DFT results

KSn3SbTe5 [R3m] / HSE / calculated band gap 0.34 eV
NaTaN2 [R-3m] / G0W0 with spin-orbit coupling / calculated band gap 2.24 eV
zincblende BP, +0.75% [111] uniaxial strain / GW (G0W0@PBE) / calculated band gap 1.90 eV; vs experiment: unstrained BP (F-43m): band gap = 2.0 eV (298 K)
chalcopyrite ZnGeAs2 [I-42d] / GGA-PBE / calculated band gap 0.00 eV; vs experiment: band gap = 1.15 eV
RbBiS2 [R-3m], cell parameters taken from KBiS2 / GGA-PBEsol / calculated band gap 1.28 eV; vs experiment: unstrained RbBiS2 (R-3m): band gap = 1.36 eV (300 K, thermal gap)
Ca2ScTe3 [P63/mcm] / GGA-PBE / calculated band gap 0.00 eV
BiNbO4 [Pnna] / DD-r²SCANH with spin-orbit coupling / calculated band gap 4.62 eV; vs experiment: optical gap = 3.08 eV (at an unstated temperature, by diffuse reflectance, on a polycrystal)
ordered Ga1.5Al0.5O3 [R32], R32 chemical order, 50% hetero-pairs / LDA / calculated band gap 2.84 eV; vs experiment: Ga1.5Al0.5O3 (alloy, monoclinic beta, C2/m): band gap = 5.15 eV (film, XPS energy loss onset)
CdCO3 [R-3c], cell parameters taken from MgCO3 / HSE06@PBE / calculated band gap 5.60 eV
Na2TaNbO6 [R3] / HSE / calculated band gap 4.25 eV
γ-Mg17Al12 / r²SCAN / calculated band gap 0.00 eV
Sb2OS2 [P4/nmm] / HSE / calculated band gap 0.49 eV